DFT results

## orthorhombic Hf3TiPt6 in Amm2
PBEsol+DMFT results
Sommerfeld coefficient γ: 12.67 mJ/(mol K²)

## Mn2Ni2Co in Cm
PBEsol+DMFT results
Sommerfeld coefficient γ: 51.40 mJ/(mol K²)

## orthorhombic LaFeIrAsP in C222
PBEsol+DMFT results
Sommerfeld coefficient γ: 6.750 mJ/(mol K²)

## trigonal vanadium disulfide (VS2) in P-3m1, in the SeS2 lattice
PBEsol+DMFT results
Sommerfeld coefficient γ: 44.67 mJ/(mol K²)

## orthorhombic Mn3P in Cmcm, -2.4% axial strain along [010] at fixed cross-section
PBEsol+DMFT results
Sommerfeld coefficient γ: 43.52 mJ/(mol K²)
measured: unstrained Mn3P (I-4): Sommerfeld coefficient = 104 mJ/(mol K²)

## orthorhombic MgCrMn2B4 in Pmmm
PBEsol+DMFT results
Sommerfeld coefficient γ: 14.120 mJ/(mol K²)

## hexagonal Ti4InN2S in P-6m2, under biaxial strain of -2.4% in the (11-20) plane
PBEsol+DMFT results
Sommerfeld coefficient γ: 12.016 mJ/(mol K²)

## cubic Co4Al5Si3 in P-43m
PBEsol+DMFT results
Sommerfeld coefficient γ: 22.91 mJ/(mol K²)

## kotulskite (palladium monotelluride) (PdTe) in P63/mmc, under biaxial strain of +0.5% in the (0001) plane
PBEsol+DMFT results
Sommerfeld coefficient γ: 2.748 mJ/(mol K²)
measured: PdTe (P63/mmc): Sommerfeld coefficient = 6.3 mJ/(mol K²) (below 10 K, from the heat capacity, on a polycrystal)

## rhombohedral RuCo3Cu in R3m, (11-20) facet, d_slab = 5.1 Å
PBEsol+DMFT results
Sommerfeld coefficient γ: 93.15 mJ/(mol K²)

## Ru3CoNi2 in Cm, (010) surface, 3.9 Å film
PBEsol+DMFT results
Sommerfeld coefficient γ: 63.84 mJ/(mol K²)

## orthorhombic La2Ni2Al in Immm
PBEsol+DMFT results
Sommerfeld coefficient γ: 10.395 mJ/(mol K²)

## tetragonal Mg2TiAu3 in P4/mmm, (101) facet, d_slab = 12.1 Å
PBEsol+DMFT results
Sommerfeld coefficient γ: 18.498 mJ/(mol K²)

## Cr4Fe3Ni in P-4m2
PBEsol+DMFT results
Sommerfeld coefficient γ: 33.168 mJ/(mol K²)

## monoclinic BaNi2Al2 in C2/m
PBEsol+DMFT results
Sommerfeld coefficient γ: 8.195 mJ/(mol K²)

## TaZr2TiN4 in Pmm2
PBEsol+DMFT results
Sommerfeld coefficient γ: 8.072 mJ/(mol K²)

## tetragonal MgFeNi2C in P4/mmm, -1.5% axial strain along [100] at fixed cross-section
PBEsol+DMFT results
Sommerfeld coefficient γ: 6.810 mJ/(mol K²)

## tetragonal Sn2CoN2 in I4/mmm
PBEsol+DMFT results
Sommerfeld coefficient γ: 31.455 mJ/(mol K²)

## trigonal Ta2MoSe4Te2 in P3m1
PBEsol+DMFT results
Sommerfeld coefficient γ: 14.742 mJ/(mol K²)

## Zr2TiZn3 in P4/mmm
PBEsol+DMFT results
Sommerfeld coefficient γ: 2.964 mJ/(mol K²)

## tetragonal Fe2CoAlC in P4/mmm
PBEsol+DMFT results
Sommerfeld coefficient γ: 29.540 mJ/(mol K²)

## orthorhombic NbNi2 in Immm
PBEsol+DMFT results
Sommerfeld coefficient γ: 6.564 mJ/(mol K²)

## TiZr2Si2 in P4/mbm
PBEsol+DMFT results
Sommerfeld coefficient γ: 14.505 mJ/(mol K²)

## orthorhombic Sc3NiZn2 in Cmmm, (010) facet, d_slab = 6.9 Å
PBEsol+DMFT results
Sommerfeld coefficient γ: 20.904 mJ/(mol K²)

## monoclinic Zr3Pd2Ni2P4 in Pm
PBEsol+DMFT results
Sommerfeld coefficient γ: 5.97 mJ/(mol K²)

## rhombohedral NbSeS in R3m, 1/1 superlattice
PBEsol+DMFT results
Sommerfeld coefficient γ: 7.908 mJ/(mol K²)

## rhombohedral Sc4AgNi2Zn in R-3m
PBEsol+DMFT results
Sommerfeld coefficient γ: 15.928 mJ/(mol K²)

## CaTiPt2Al in I-4m2
PBEsol+DMFT results
Sommerfeld coefficient γ: 11.345 mJ/(mol K²)

## VCo3 in R-3m, (0001) surface, 8.0 Å film
PBEsol+DMFT results
Sommerfeld coefficient γ: 25.808 mJ/(mol K²)

## Co5Pt2PdNi2 in P4/mmm
PBEsol+DMFT results
Sommerfeld coefficient γ: 253.8 mJ/(mol K²)

## hexagonal WRh3 in P63/mmc
PBEsol+DMFT results
Sommerfeld coefficient γ: 7.940 mJ/(mol K²)

## orthorhombic Nb3Mo in Cmcm
PBEsol+DMFT results
Sommerfeld coefficient γ: 10.324 mJ/(mol K²)
measured: Nb0.75Mo0.25 (alloy, bcc, Im-3m): Sommerfeld coefficient = 4.52 mJ/(mol K²)